DFT results

With r2SCAN+rVV10, we obtain for Na2LiAgTe2 (space group Pmc21) a volume of 24.0 Å³ per atom.

With r2SCAN meta-GGA, we obtain for GaMn6TmGe5 (space group Cmm2) a volume of 15.3 Å³ per atom.

Calculations on ThOS (space group P4/nmm) with rev-vdW-DF2 yield a volume of 17.7 Å³ per atom. Measurements on it find a volume of 17.66 Å³/atom (diffraction).

With DFT-LDA, we obtain for YB6 (space group Pm-3m) a volume of 9.4 Å³ per atom.

With r2SCAN meta-GGA, we obtain for YSc(PO4)2 (space group I-4m2) a volume of 11.3 Å³ per atom.

With revPBE+D3(BJ), we obtain for AlLaGe (space group I4_1md) a volume of 22.5 Å³ per atom. Measurements on it find a volume of 23.23 Å³/atom (diffraction).

With r2SCAN+rVV10, we obtain for SnNiS2Br2 (space group R-3m) a volume of 23.3 Å³ per atom.

With DFT (PBE), we obtain for PdRhSc2 (space group Fm-3m) a volume of 17.5 Å³ per atom.

With PET-OMAD-S (machine-learned potential), we obtain for CsCl-type PdBe a volume of 11.0 Å³ per atom. Experimentally, PdBe (Pm-3m) has a volume of 11.13 Å³/atom (diffraction).

Calculations on Fe2LaBaO6 (space group R-3) with r2SCAN meta-GGA yield a volume of 12.1 Å³ per atom.

With DFT (PBE), we obtain for hexagonal Li3Sb (space group P6_3/mmc) a volume of 19.8 Å³ per atom. In the lab, it shows a volume of 19.88 Å³/atom (diffraction).

Calculations on rutile SnO2 with DFT (PBE) yield a volume of 12.6 Å³ per atom. Experiment gives SnO2 (P42/mnm) a volume of 11.92 Å³/atom (diffraction).

Calculations on TlZnMoO5H (space group P3_1) with r2SCAN+rVV10 yield a volume of 15.6 Å³ per atom.

Calculations on SiBrF3 (space group R3m) with rev-vdW-DF2 yield a volume of 23.0 Å³ per atom.

With HSE06 hybrid DFT, we obtain for BiPbHg2Sr2 (space group P3m1) a volume of 31.6 Å³ per atom.

With DFT (PBEsol), we obtain for GaPtGe (space group Pnma) a volume of 17.6 Å³ per atom.

Calculations on KVO2(OH)2 (space group Fdd2) with r2SCAN meta-GGA yield a volume of 13.4 Å³ per atom.

Calculations on LiGe (space group I4_1/amd) with r2SCAN meta-GGA yield a volume of 15.7 Å³ per atom. In experiments on LiGe (I41/a), the volume is 17.23 Å³/atom (293 K, diffraction).

With r2SCAN meta-GGA, we obtain for Rh3Zn (space group Pm-3m) a volume of 13.6 Å³ per atom.

With r2SCAN meta-GGA, we obtain for InMgDy (space group P-62m) a volume of 25.2 Å³ per atom.

With r2SCAN meta-GGA, we obtain for OsMg2LiH5 (space group P4/nmm) a volume of 8.7 Å³ per atom.

With r2SCAN meta-GGA, we obtain for Tc2MoC (space group R-3m) a volume of 12.6 Å³ per atom.

Calculations on Re2YB6 (space group Immm) with DFT (PBE) yield a volume of 10.1 Å³ per atom.

With r2SCAN meta-GGA, we obtain for Sr2B3H12Cl (space group Cmcm) a volume of 12.0 Å³ per atom.

With r2SCAN+rVV10, we obtain for Ga2KAsSe2 (space group P-4m2) a volume of 24.9 Å³ per atom.

Calculations on Mn2CsF6 (space group P4_12_12) with r2SCAN+rVV10 yield a volume of 16.0 Å³ per atom.

Calculations on Cu3CsS2 (space group P-3m1) with HSE06 hybrid DFT yield a volume of 28.9 Å³ per atom.

Calculations on ThCI (space group C2/m) with r2SCAN meta-GGA yield a volume of 27.9 Å³ per atom.

Calculations on Ga4RhCoSc (space group P4/mmm) with r2SCAN meta-GGA yield a volume of 15.1 Å³ per atom.

Calculations on zinc-blende SiGe (space group F-43m) (at 1 GPa) with PET-OMat-S (machine-learned potential) yield a volume of 21.7 Å³ per atom.

With r2SCAN meta-GGA, we obtain for MnCuRbSe2 (space group I-4m2) a volume of 24.0 Å³ per atom.

Calculations on NaNCO (space group R3m) (at 2.5 GPa) with PW91 yield a volume of 13.6 Å³ per atom. When NaNCO (R3m) at ambient pressure is measured, the volume is 13.93 Å³/atom (diffraction).